| compound | space group | case | functional | result | experiment |
|---|---|---|---|---|---|
| Ba2Rh3In(0001) | R-3m | - | r²SCAN | surface energy 0.93 J/m² | - |
| Sc3InN4 | Pm-3m | -2.4% biaxial strain in the (001) plane, other dimensions held | WC | calculated band gap 0.20 eV | - |
| hcp rhenium | - | +1.2% biaxial strain in the (0001) plane | PBEsol | strain normal to the (0001) plane -0.864 % | - |
| gamma-TeO2 | P212121 | - | r2SCAN+rVV10 | density 5.56 g/cm³; energy above competing phases 12 meV/atom | TeO2 (paratellurite, P41212): density = 5.9 g/cm³ (single crystal, 293 K) |
| NaW3O9 | P-3m1 | - | r²SCAN | root-mean-square Fermi velocity 7.98 10⁵ m/s | - |
| PrW4C4 | I4/m | - | PBEsol, Reuss's bound at 300 K | Reuss bulk modulus at 300 K by PBEsol 228 GPa | - |
| cubic perovskite cesium tantalate | - | - | r²SCAN | density 8.65 g/cm³; cohesive energy 6.02 eV/atom | - |
| Pb2YOF5 | Imm2 | - | PBEsol | energy of formation -2.85 eV per atom | - |
| AgCdBr3 | R3c | - | a learned potential, quasi-harmonic to first order, on a structure that the potential relaxed and DFT didn't | mean linear thermal expansion at 300 K by a learned potential 17.8 10⁻⁶/K; mean Grüneisen parameter at 300 K by a learned potential 1.60; thermal pressure coefficient at 300 K by a learned potential 2.43 MPa/K; thermal expansion along a at 300 K by a learned potential 13.7 10⁻⁶/K; thermal expansion along b at 300 K by a learned potential 13.7 10⁻⁶/K; thermal expansion along c at 300 K by a learned potential 25.9 10⁻⁶/K | - |
| Ba3SrCuO5 | Cmcm | - | r²SCAN | energy above competing phases 36 meV/atom | - |
| antifluorite rubidium sulfide | Fm-3m | - | r²SCAN | volume 39.1 Å³ per atom | volume = 37.31 Å³/atom (diffraction) |
| Ni3Si | Pm-3m | -0.8% uniaxial strain along [110] | GFN1-xTB (tight binding) | volume 12.6 Å³ per atom | - |
| ScAl3N4 | P3m1 | - | GW (G₀W₀@PBE) | calculated band gap 4.45 eV | - |
| zirconium dibromide (ZrBr2) | Pmn2_1 | - | r2SCAN+rVV10 | volume 25.9 Å³ per atom | - |
| InGaTeO6 | P312 | - | DD-RSH-CAM with spin-orbit coupling | calculated band gap 4.92 eV | - |
| SrLaSn2As | P2_1/m | - | r2SCAN+rVV10 | volume 31.2 Å³ per atom | - |